Task: estimate the DFT-r2SCAN result for the O 1s core level of Zn4InGaO7 [P63/mmc] (reference: IrO2, in space group 136).
Answer: binding energy from the valence band top 528.85 eV, binding energy shift -1.15 eV, initial state part of the shift -2.66 eV and screening part of the shift 1.51 eV

Task: estimate the DFT-HSE06 result for Sr2MgHgAs4 [I-4m2] (remark: doubtful: it includes the strain energy of another functional's geometry).
Answer: formation energy -0.75 eV per atom

Task: estimate the HSEsol result for AgAl4 [R-3m].
Answer: volume 16.2 Å³ per atom

Task: estimate the DFT-r2SCAN result for MgIr2Ge [Fm-3m].
Answer: electrons per atom (filled shells, Ir 5d) 8.3, band centre from the Fermi level (filled shells, Ir 5d) -3.73 eV, electrons per atom (filled shells, Ge 4s) 1.4, band centre from the Fermi level (filled shells, Ge 4s) -10.80 eV, electrons per atom (filled shells, Ge 4p) 3.0 and band centre from the Fermi level (filled shells, Ge 4p) -5.84 eV

Q: What does r2SCAN+U give for ZrMoO4 [I41/amd]?
A: The bulk modulus is 271 GPa.

Task: estimate the DFT-PBEsol result for Pt substituting for Ni (6-fold site) in Ni2AuSe3 [P-3m1] (1 in 12).
Answer: density of states within about 0.4 eV of the Fermi level 0.379 states/eV per atom

Task: estimate the r2SCAN+rVV10 result for Sr3PbSe4 [I4/mmm].
Answer: formation energy -1.96 eV per atom

Task: estimate the DFT-r2SCAN result for Sc5Co2Te [I4/mcm].
Answer: resistivity times mean free path along worst axis 40.2 ×10⁻¹⁶ Ω m² and spin polarisation of current 7 %

Q: What does DFT-r2SCAN give for La6CuIn5 [Cmmm]?
A: The absorption of a small sphere in water (400 to 700 nm) is 18 μm²/μm³ and the absorption of a small sphere in water (700 to 1350 nm) is 4.5 μm²/μm³.

Task: estimate the DFT-r2SCAN result for EuMoO4 [I41/a].
Answer: states at the Fermi level per eV per atom of its element (Eu 5d) 0.009, states at the Fermi level per eV per atom of its element (Eu 4f) 1.29, states at the Fermi level per eV per atom of its element (Mo 4d) 0.041 and states at the Fermi level per eV per atom of its element (O 2p) 0.008

Task: estimate the DFT-r2SCAN result for MnFe [Cmmm] (remark: doubtful).
Answer: volume 13.5 Å³ per atom

Task: estimate the vdW-DF result for Na2PtO2 [P-3m1].
Answer: volume 17.3 Å³ per atom
In experiments on Na2PtO2 (Immm), the volume is 13.71 Å³/atom (diffraction).

Q: What does DFT-r2SCAN give for Hf6GeBi2 [P-62m]?
A: The formation energy is -0.36 eV per atom.

Task: estimate the DFT-r2SCAN result for MgAgZn4 [F-43m].
Answer: states at the Fermi level 0.24 per eV per atom

Q: What does DFT-HSE06 give for KSr2MnBr8 [P2/m]?
A: The calculated band gap is 1.21 eV.

Q: What does PET-OMat-S (machine-learned potential) give for Y3N2 [C2/m]?
A: The highest zone-centre vibration of the computed cell is 445.4 cm⁻¹.

Q: What does r2SCAN+U give for MnNbO4 [I-4m2]?
A: The nearest neighbours (Nb–O) is 1.94 Å and the nearest neighbours (Mn–O) is 1.97 Å.

Q: What does r2SCAN+U give for LiMnVF6 [P42nm]?
A: The vibrational free energy (50 K) is 52 meV/atom, the vibrational free energy (100 K) is 50 meV/atom, the vibrational free energy (200 K) is 39 meV/atom, the vibrational free energy (298 K) is 19 meV/atom, the vibrational free energy (600 K) is -81 meV/atom and the vibrational free energy (1000 K) is -270 meV/atom.

Task: estimate the DFT-r2SCAN result for Y2AuSn [P21/m].
Answer: calculated band gap with spin-orbit coupling 0.00 eV

Task: estimate the DD-RSH-CAM result for CsKH2I4 [I422] (at 1 GPa).
Answer: calculated smallest direct gap 6.005 eV

Task: estimate the DFT-r2SCAN result for Ti3NbIn2N2 [P3m1].
Answer: interband ε2 (3 eV) 14 and interband ε2 (5 eV) 11

Task: estimate the N12 result for MgGePAs [R3m].
Answer: formation energy -0.15 eV per atom

Q: What does DFT-r2SCAN give for BiAl(BO3)2 [P-31c]?
A: The magnetic moment is 0.00 μB per atom.

Task: estimate the DFT-HSE06 result for the (100) facet of Ag2SnS2Se [Cmc21] (18.3 Å thick film).
Answer: mean distance to the nearest neighbour 2.443 Å, distance between the film's outermost nuclei 16.69 Å and shortest distance between two atoms 2.364 Å